At the r2SCAN+D3(BJ) level, C7H12Cl6N6O6 (C2) (at 2 GPa) shows a cell parameter a of 16.40 Å, a lattice constant b of 8.408 Å, a cell length c of 5.770 Å, a D_calc of 2.054 g/cm3, an average distance from each atom to its closest neighbor of 1.235 Å and a shortest C–neighbor distance in the first coordination shell of 1.236 Å. Experimentally, C7H12Cl6N6O6 (C2) has a = 17.865, b = 8.465, c = 6.117 Å (single crystal, 295 K, single-crystal X-ray diffraction, on the paper's own axes).
According to DFT (r2SCAN), SrMnPF (P4/nmm) has a u_rms,∥c(F, 298 K) of 0.104 Å and an rms displacement of F perpendicular to c at 298 K of 0.095 Å.